First-principles data

r2SCAN predicts that CaYCuSe3 in Cmcm has a field gradient Vzz (Ca) of -1.46 ×10²¹ V/m², a field gradient's asymmetry (Ca) of 0.61, a quadrupole coupling size (Ca) of 1.44 MHz, a highest NQR line (Ca) of 0.296 MHz, a field gradient Vzz (Y) of 1.83 ×10²¹ V/m² and a field gradient's asymmetry (Y) of 0.18.

r2SCAN+rVV10 gives chalcopyrite CuAlS$_{2}$ a calculated band gap of 2.2 eV. Experimentally, it has a band gap of 3.49 eV (300 K, optical).

GW (G0W0@r2SCAN) gives epsilon-Ag$_{2}$V$_{4}$O$_{11}$ a calculated least direct gap of 1.95 eV, a quasiparticle weight at valence top of 0.70, a quasiparticle weight at conduction bottom of 0.70, a calculated band gap with spin-orbit coupling of 1.73 eV and a calculated least direct gap with spin-orbit coupling of 1.93 eV. When Ag2V4O11 (C2/m) is measured, the band gap is 2.0 eV (nanostructure, diffuse reflectance).

r2SCAN predicts that monoclinic KYW$_{2}$O$_{8}$ (600 K) has a median free path (heat carriers) of 4.8 nm, a median speed (heat carriers) of 2.4 km/s and a median lifetime (heat carriers) of 2.3 ps.

HSE06 predicts that a neutral P vacancy ($\mathrm{V_{P}}$) in a sheet of ZrP$_{2}$O$_{6}$F$_{2}$ (supercell size: 33 atoms) has a height between the outermost atoms of 6.302 Å, a mean outward shift of the defect site's first shell of neighbours of -0.413 Å and a largest shift of a host atom of 2.054 Å.

r2SCAN gives Zr$_{5}$AlSn$_{2}$ in I4/mcm a nearest neighbours (Al–Al) of 2.77 Å, a nearest neighbours (Zr–Zr) of 2.77 Å, a nearest neighbours (Zr–Al) of 2.91 Å and a nearest neighbours (Zr–Sn) of 2.95 Å.

r2SCAN+rVV10 gives the (01-11) surface of TiMo2 in P-3m1 a surface energy of 2.9 J/m².

r2SCAN+rVV10 gives Sr2MgAsP in Cmc21 a nearest neighbours (Mg–As) of 2.63 Å, a nearest neighbours (Mg–P) of 2.69 Å and a nearest neighbours (Sr–As) of 3.03 Å.

r2SCAN predicts that Ti$_{4}$C$_{2}$AsSe in P$\bar{6}$m2 has a colour CIELAB (L*) of 72, a colour CIELAB (a*) of 3, a colour CIELAB (b*) of 5 and a colour CIELAB (C*) of 6.

r2SCAN+rVV10 with HSE06 band edges predicts that P on Si's site in Cu2MgSiTe3S in Cm (in the growth that favours it most) has a formation energy with Fermi level in mid gap of 2.14 eV.

r2SCAN predicts that Th2C2S in C2/c has a density of 9.04 g/cm³, an energy above competing phases of -68 meV/atom, a cohesive energy of 7.19 eV/atom and a states at Fermi level of 0.35 per eV per atom.

HSE06 + spin-orbit coupling gives n-type conduction in Cu$_{2}$MgRh$_{4}$S$_{8}$ in R$\bar{3}$m a Seebeck coefficient at 300 K (doping 1e+18 per cm³) of -498 μV/K, a Seebeck coefficient at 300 K (doping 1e+19 per cm³) of -302 μV/K, a Seebeck coefficient at 300 K (doping 1e+20 per cm³) of -128 μV/K and a Seebeck coefficient at 300 K (doping 1e+21 per cm³) of -33 μV/K.

B3LYP predicts that chalcopyrite CuInS$_{2}$ in I$\bar{4}$2d (-2% (100) biaxial strain) has a volume of 22 Å³ per atom. When unstrained CuInS2 (I-42d) is measured, the volume is 21.04 Å³/atom (diffraction).

HISS gives W incorporated on the Mg sublattice ($\mathrm{W_{Mg}}$) in MgGeAs$_{2}$ in I$\bar{4}$2d (1 of 10 replaced) a calculated widest gap near the Fermi level of 1.063 eV and a calculated gap between filled and empty levels of 1.063 eV.

HSE06 + spin-orbit coupling gives the junction between Si$_{1-x}$Ge$_{x}$ (x = 0.375) and Si$_{1-x}$Ge$_{x}$ (x = 0.90625), pseudomorphic on Ge(001) an electron barrier from the first layer into the second of 0.461 eV, a hole barrier from the first layer into the second of -0.287 eV, a calculated first layer's gap of 0.602 eV and a calculated second layer's gap of 0.776 eV.

HSE06 predicts that NbRu$_{7}$ in P$\bar{6}$m2 has a volume of 14 Å³ per atom.